Calculated properties

1. scheelite-type BaMoO4 (I41/a), +2.4% uniaxial strain along [100], other dimensions held: r2SCAN εs 9.8 [lab value: unstrained BaMoO4 (I41/a): static permittivity = 9.3 (ceramic, microwave frequency)]
2. CsLuS2 (R-3m): r²SCAN and r²SCAN+rVV10 εs 11.4
3. Mg2AgAlSe4 (I-42m): PBEsol εs 8.1
4. W3MoSe6S2 (P3m1): r²SCAN and r²SCAN+rVV10 εs 12.0
5. MgAl2SiN4 (I-42m): r2SCAN εs 8.1
6. AgAlSiO4 (I-4): r2SCAN εs 6.1
7. CaPS4 (P-1): r²SCAN and r²SCAN+rVV10 εs 6.7
8. Ag2S (Cmcm): r2SCAN εs 12.1 [lab value: Ag2S (P21/c): static permittivity = 10 (300 K)]
9. Hf2Ni2InSb (I-42d): r2SCAN εs 25.1
10. Hf3SnO8 (I-42m): r2SCAN εs 92.9 [lab value: Hf3SnO8 (alloy, Pbcn): static permittivity = 13 (dielectric measurement)]
11. Ti3O5 (P2/c): r²SCAN+U and PBEsol+U εs 20.2
12. MgInGaTe4 (I-4): r²SCAN and r²SCAN+rVV10 εs 10.4
13. BaRuO4 (P21/c): r²SCAN and HSE06 εs 12.8
14. La3Se2SF3 (R32): PBEsol (remark: doubtful) εs 18.7
15. Rb2Na4Co2O5 (P42/mnm): r²SCAN+U and HSE06 εs 12.3
16. LaYO3 (C2): r2SCAN εs 15.3 [lab value: LaYO3 (Pnma): static permittivity = 29 (film, La2O3 and Y2O3 combined 1:1)]